Simulation summary

PBEsol+D3(BJ) gives K4H2O2BrCl in Pm (remark: doubtful) an orientationally averaged effective hole mass (harmonic average) of 2.542 m₀.
hybrid DFT (HSE06) gives CdBaAs2O7 in P-1 a calculated energy gap of 4.62 eV.
PBE0 gives aluminum-site lanthanum next to an aluminum monovacancy in alpha-Al2O3 in R-3c (remark: La_Al–v_Al(+2) can rearrange into a lower defect; the host may rearrange around La_Al–v_Al(+2); La_Al–v_Al can rearrange into a lower defect; the host may rearrange around v_Al(+1); v_Al can rearrange into a lower defect) an Eb ((La_Al–V_Al)[+2] formed from La_Al[+1] + V_Al[+1], energy cost of separating the pair) of 1.72 eV.
EAM (force field) gives the Co-Ni-Al compound Co4NiAl3 in Cmmm a K0 of 137 GPa.
DFT (r2SCAN) gives Pb2(PO4)I in P21/c a V/N of 20.3 Å3/atom.
DFT (r2SCAN) predicts that TiPdGe (titanium palladium germanide) in Pnma (under biaxial strain of -0.5% in the (100) plane) has a unit-cell edge length a of 6.434 Å, a lattice parameter b of 3.826 Å, a cell parameter along the c axis of 7.517 Å, a mass density of 8.146 g/cm3, a mean nearest-neighbor separation of 2.517 Å and a shortest Ge nearest-neighbour distance of 2.449 Å. As measured, TiPdGe (Pnma) has a = 6.371, b = 3.857, c = 7.537 Å (X-ray diffraction, on the paper's own axes).
DFT (r2SCAN) gives LaIr3P (lanthanum iridium phosphide) in I4mm a dNN(Ir–P) of 2.27 Å and a dNN(La–Ir) of 3.00 Å.
r²SCAN+D3(BJ)-ATM gives Ca6SO2Cl6 in P-31m a calculated direct band gap of 4.500 eV.